Simulation summary

Compound & Symmetry & experiment & Theory & Volume [Å3/atom] \\
\hline
ordered Al₀.₂₅Ga₀.₇₅P₀.₅As₀.₅ & Cm, monoclinic & - & GFN1-xTB (tight binding) & 22.7 \\
BaRhIrGa₂ & I4̄m2, tetragonal & - & r2SCAN+rVV10+SOC & 20.2 \\
MgTiN₂ & R3̄m, rhombohedral & - & DFT (r2SCAN) & 9.8 \\
Ra₄Ni₃CoS₈ & Amm2, orthorhombic & - & DFT (r2SCAN) & 24.0 \\
AlB2N2P & P3m1 & - & DFT-PBEsol & 9.4 \\
LiSnF₅ & C2/c, monoclinic & - & DFT (r2SCAN) & 14.2 \\
Au5Cu3 & I4mm & - & EAM (force field) & 15.1 \\
Li₂SrGeS₄ & I4̄2m, tetragonal & volume 20.73 Å³/atom (293 K, diffraction) & DFT (r2SCAN) & 21.0 \\
Bi2As3P3S12 & Pm & - & rVV10 & 23.1 \\
MoRhCu₄ & F4̄3m, cubic & - & DFT (LDA) & 11.9 \\
C₁₀H₁₈MnN₄O₁₀ & C2/m, monoclinic & volume 9.31 Å³/atom (100 K, diffraction) & r2SCAN+U+rVV10 & 8.8 \\
Ba₂EuPtO₆ & Fm3̄m, cubic & - & DFT (r2SCAN) & 15.0 \\